Computed values

DFT-r2SCAN predicts that orthorhombic La₂Al₂Si [Cmcm] has a volume of 25.6 Å³/atom.
AM05 predicts that La6C2InSb [Fm-3m] has a volume of 27.3 Å³/atom.
DFT-r2SCAN gives orthorhombic Ca₂LaPt [Cmcm] a volume of 32.1 Å³/atom.
r²SCAN+rVV10 predicts that Ge2OBr2 [C2/m] has a volume of 27.5 Å³/atom.
r²SCAN+rVV10 gives monoclinic La₆As₂TeSe₃ [C2/m] a volume of 29.5 Å³/atom.
DFT-r2SCAN gives hexagonal Mo₄InAlC₂ [P6̄m2] a volume of 13.9 Å³/atom.
GFN1-xTB (tight binding) gives rhombohedral Al₄PAs₃ [R3m] a volume of 21.6 Å³/atom.
DFT-r2SCAN gives trigonal LaAl(PO₄)₂ [P3̄] a volume of 11.6 Å³/atom.
r²SCAN+rVV10 gives triclinic Cd₃Bi₂Br₂ [P1̄] a volume of 31.7 Å³/atom.
DFT-r2SCAN gives orthorhombic V₅W₃ [Cmmm] a volume of 14.2 Å³/atom.
DFT-PBEsol predicts that tetragonal Ca₂SnPbAsP [P4mm] (under biaxial strain of +1% in the (001) plane) has a volume of 26.9 Å³/atom.
DFT-r2SCAN gives tetragonal Ca₂Pd₃AgSn₄ [P4̄m2] a volume of 22.7 Å³/atom.
rev-vdW-DF2 predicts that triclinic Sb₃AsI₁₂Br₈Cl₂₄ [P1̄] has a volume of 32.6 Å³/atom.
Experimentally, CsAlO2 (Fd-3m) has a volume of 16.60 Å³/atom (diffraction). r²SCAN0 gives CsAlO2 [Cmce] a volume of 18.3 Å³/atom.
DFT-r2SCAN predicts that orthorhombic Ni₁₂Zn₄Ga₈C [Cmmm] (NM calculation) has a volume of 13.6 Å³/atom.
DFT-PBEsol predicts that trigonal Ni₂PtAl₃ [P3m1] has a volume of 13.4 Å³/atom.
r²SCAN+rVV10 gives MnPdPtO6 [P-31c] (spins alternating (0001) planes) a volume of 11.0 Å³/atom.
PET-OMat-S (machine-learned potential) predicts that rhombohedral CdZn₆Se₇ [R3m] (under biaxial strain of +0.75% in the (0001) plane) has a volume of 24.7 Å³/atom.
DFT-r2SCAN gives Ba2Pt4Ga3Bi [P-4m2] a volume of 22.3 Å³/atom.
DFT-HSE06 predicts that tetragonal CdHgS₂ [I4̄2d] has a volume of 25.7 Å³/atom.
Experimentally, Ga2O3 (C2/m) has a volume of 10.44 Å³/atom (273 K, diffraction). DFT (LDA) predicts that beta-Ga₂O₃ has a volume of 10.4 Å³/atom.
PBE0 predicts that tetragonal Ga₄GeSb₂Se [I4̄2m] has a volume of 26.4 Å³/atom.
PET-MAD-S 1.6+D3(BJ) (machine-learned potential) predicts that trigonal WSTe [P3̄m1] (under biaxial strain of +1.6% in the (0001) plane) has a volume of 22.0 Å³/atom.
When MgAl2O4 (Fd-3m) is measured, the volume is 9.87 Å³/atom (diffraction). DFT-r2SCAN gives MgAl₂O₄ spinel a volume of 9.4 Å³/atom.
DFT-r2SCAN gives tetragonal Y₂Pt₃Al₄Ge [P4̄m2] a volume of 18.5 Å³/atom.
DFT-r2SCAN predicts that HfAgIn [Cmcm] has a volume of 19.9 Å³/atom.
r²SCAN+D3(BJ)-ATM gives rhombohedral CdSiBr₆ [R3̄] a volume of 26.7 Å³/atom.
DFT-HSE06 predicts that hexagonal AlTaN₂ [P6₃/mmc] has a volume of 9.3 Å³/atom.
r²SCAN+rVV10 predicts that triclinic Cu₂O(O₂)(SeO₃) [P1̄] has a volume of 12.4 Å³/atom.
r²SCAN+SOC gives orthorhombic Pd₂Cd₅Ag [Cmmm] a volume of 18.1 Å³/atom.
DFT (LDA) gives monoclinic CaCdH₂O₂F₂ [Pm] a volume of 11.0 Å³/atom.
Measurements on SrRh6As4 (P-6m2) find a volume of 15.66 Å³/atom (diffraction). DFT-r2SCAN predicts that hexagonal SrRh₆As₄ [P6̄m2] has a volume of 15.8 Å³/atom.